compound  symmetry  system  functional  remark  result  observed
BiSbTe3  #160  -  r2SCAN+rVV10 and r2SCAN  -  frequency of the strongest IR mode 64 cm^-1; intensity of the strongest IR band 3024 km/mol; total IR intensity 3376 km/mol; highest polar LO phonon frequency 166 cm^-1  -
YScCuGa  #216  -  DFT (r2SCAN)  -  R at λ = 450 nm 43 %; R at λ = 550 nm 45 %; R at λ = 633 nm 51 %; R at λ = 650 nm 52 %  -
BaNiC2  Amm2  -  DFT (r2SCAN)  -  elastic stiffness constant C44 87.8 GPa; elastic stiffness constant C55 44.9 GPa; elastic stiffness constant C66 41.5 GPa  -
zinc selenate (ZnSeO4)  #62  -  DFT (r2SCAN)  -  electron effective mass 0.44 m₀  -
lanthanum oxytelluride (La2O2Te)  #139  O-site vacancy (V_O)  DD-RSH-CAM  further charges may be stable  (+/2+) CTL above the VBM 1.07 eV; (+/2+) CTL below the CBM 1.99 eV; (0/+) CTL above the VBM 2.18 eV; (0/+) CTL below the CBM 0.88 eV  -
Sm(SeO3)Cl  #62  at 300 kelvin  DFT (r2SCAN)  -  frequency below which phonons contribute 50% of κ_L 41 cm^-1; frequency below which phonons contribute 90% of κ_L 169 cm^-1  -
BaCa3Ge2  Pmc21  -  r2SCAN+D3(BJ)-ATM+SOC  doubtful: it includes the strain energy of another functional's geometry  formation energy -0.7 eV/atom  -
Ba3Fe2PtO9  #186  -  r2SCAN + spin-orbit coupling  -  m_L(Pt) with spins along the c direction 0.025 Bohr magnetons; μ_orb of Pt (spins ∥ a) 0.035 Bohr magnetons  -
V2RuGa  Immm  -  DFT (r2SCAN)  The state that began with all its spins parallel has lost its moments, and lies 5.6 meV per spin above this order in r2SCAN, which is far less than parallel spins do in the model. So its spins don't follow the model, and none of these values can be relied on  average spin moment per V atom including induced moments 0.86 Bohr magnetons  -
C7H7NO6Zn  #15  -  r2SCAN+rVV10  -  magnitude of C_Q(Zn) 18.0 MHz; highest ν_NQR(Zn) 5.01 MHz  -
Pbca HfO2(011) on Fm-3m Au(111)  -  -  r2SCAN+rVV10  an idealized interface; this method failed its lab check  inverse interfacial capacitance density at fixed ionic positions 2.3 m²/F; excess equivalent oxide thickness Δt_eq at fixed ionic positions 0.8 Å  -
MnPdAuZn  I-4m2  -  DFT (r2SCAN)  -  ρλ along the worst axis 14.0 ×10⁻¹⁶ Ω m²  -
vacancy-ordered double perovskite cesium tellurium chloride  -  -  hybrid DFT (HSE06)  -  calculated bandgap 3.4 eV  optical gap 2.51 eV (powder, optical absorption edge)
ordered TiIn0.5Al0.5  #119  -  SCAN  -  average volume per atom 18 A^3/atom  -
yavapaiite-type BaGe(PO4)2  -  n-type carriers  r2SCAN + spin-orbit coupling  -  Seebeck coefficient S at T = 600 K and doping concentration 1e+18 cm⁻³ -551 uV/K; Seebeck coefficient S at T = 600 K and doping concentration 1e+19 cm⁻³ -355 uV/K; Seebeck coefficient S at T = 600 K and doping concentration 1e+20 cm⁻³ -184 uV/K; Seebeck coefficient S at T = 600 K and doping concentration 1e+21 cm⁻³ -93 uV/K  -
Ba2TeO5  C2  -  DFT (r2SCAN)  -  electron effective mass 0.61 m₀  -